Laboratory data

## Rh (fcc, Fm-3m, 4 atoms per cell, 293 K)
Measured results
cell volume: 54.7 Å³, or 13.67 Å³ per atom

## Y2Si2O7 (C2/m, 22 atoms per cell, 280 K, diffraction)
Measured results
cell volume: 284.2 Å³, or 12.92 Å³ per atom

## CrSiTe3 (rhombohedral layered, R-3, hexagonal axes, Z = 6, hexagonal setting, X-ray diffraction)
Measured results
cell volume: 818 Å³, or 27.27 Å³ per atom

## CeAuAl4Ge2 (rhombohedral layered, R-3m, hexagonal axes, 24 atoms per cell, 300 K, hexagonal setting, single crystal x-ray diffraction)
Measured results
cell volume: 490 Å³, or 20.41 Å³ per atom